First-principles data

Within r²SCAN+rVV10, Cs2O3Sn2 (Pmn21) is found to have an exfoliation energy of 17.4 meV/Å². Within optB88-vdW, the (100) surface of N6NbTi5 (C2/m) (4.5 Å thin film) is found to have a theoretical band gap of 0.00 eV. Within DFT (PBEsol), HgSSe2Zn2 (I-4m2) is found to have a hole mass (harmonic mean over directions) of 0.119 m_e, a shear modulus (Hill average) of 23.37 GPa, a Young's modulus (Hill average) of 62.50 GPa, an elastic constant C11 of 101.4 GPa and an elastic constant C12 of 34.66 GPa. Within DFT (r2SCAN), Cd3CsLiS4 (R3m) is found to have a density of 4.34 g/cm³ and an energy above competing phases of 42 meV/atom. Within r²SCAN+rVV10, HNaTe2V2 (P4/mmm) is found to have a density of 5.05 g/cm³, a cohesive energy of 3.69 eV/atom and a states at Fermi level of 0.056 per eV per atom. Within DFT (r2SCAN), Cs2Pd3Se4 (R-3m) is found to have a density of 5.35 g/cm³ and a cohesive energy of 3.51 eV/atom. CoO2 (Pa-3) was studied in DFT (r2SCAN), where its volume equals 7.8 Å³/atom. In the lab, CoO2 (Cm) shows a volume of 10.12 Å³/atom (diffraction). Within DFT (PBEsol), Ag2AlCu (I-4m2) is found to have a Drude plasma energy (mean over directions) of 7.920 eV, a Drude plasma energy (in the basal plane) of 8.411 eV, a Drude plasma energy (along c) of 6.835 eV, a resistivity times mean free path, ρλ (mean over directions) of 9.052 10⁻¹⁶ Ω m², a resistivity times mean free path, ρλ (in the basal plane) of 8.174 10⁻¹⁶ Ω m² and a resistivity times mean free path, ρλ (along c) of 11.53 10⁻¹⁶ Ω m². Ca2O4Zr (Pbam) was studied in DFT (r2SCAN), where its energy of formation equals -3.49 eV/atom. Within PBE+D3(BJ), a sheet of W2MoS3Se3 (Cm) (1 layer) is found to have a cleavage energy of 0.54 J/m2. CsO3Ta (Pmma) was studied in DFT (r2SCAN), where its energy of formation equals -2.76 eV/atom. wurtzite SeZn was studied in DFT (PBE), where its density equals 5.08 g/cm³, its energy above competing phases equals -463 meV/atom and its cohesive energy equals 2.57 eV/atom. When it is measured, the density is 5.26 g/cm³ (wurtzite, 300 K). When SeZn (F-43m) is measured, the cohesive energy is 2.58 eV per atom (heats of formation). Cs2CuO2 (Ibam) was studied in DFT (r2SCAN), where its theoretical least direct gap equals 0.62 eV. AlGaMn2 (Pmmm) (spin-unpolarized) was studied in DFT (r2SCAN), where its theoretical band gap equals 0.00 eV. Within PET-OMat-S (machine-learned potential), hexagonal B2Mg ((11-20) biaxial strain, ε = -2.4%) is found to have a lowest optical phonon at the zone centre (negative if imaginary) of 342.0 cm⁻¹. Within r²SCAN+rVV10, Cs3F9Pb2 (R3m) is found to have an energy of formation of -2.69 eV/atom. Within DFT (PBE), LaZn5 (P6/mmm) is found to have a density of states within about 0.2 eV of the Fermi level of 0.386 states/eV per atom. A sheet of CdSiSeTe2 (R3m) (2 layers) was studied in DFT (LDA), where its cleavage energy equals 0.21 J/m2. Within DFT (r2SCAN), Cl3CrRb (C2/m) is found to have a largest atomic moment of 3.39 μB, a magnetisation of 0.00 T and a lead of parallel spins over the best other order of -43 meV per magnetic atom. famatinite Cu3S4Sb (+1.5% shear, axes [110] and [001]) was studied in DFT (PBEsol), where its density of states within about 0.2 eV of the Fermi level equals 0.266 states/eV per atom, its energy relative to the unstrained cell equals 0.523 meV/atom and its shear stress equals 0.582 GPa. Within DFT (r2SCAN), NaGeAsS (P3m1) is found to have a theoretical least direct gap of 0.45 eV. Within DFT (r2SCAN), FeP2Th (P4/nmm) is found to have a largest atomic moment of 1.26 μB, a magnetisation of 0.00 T, a size of the spin polarisation at Fermi level of 0.0 % and a lead of parallel spins over the best other order of -22 meV per magnetic atom. GaHTi2 (I4/mcm) was studied in r²SCAN+rVV10, where its energy of formation equals -0.58 eV/atom. Within r²SCAN+D3(BJ), a nanosheet of As (Cmce) (2-layer-thick film) is found to have a cleavage energy of 0.48 J/m2.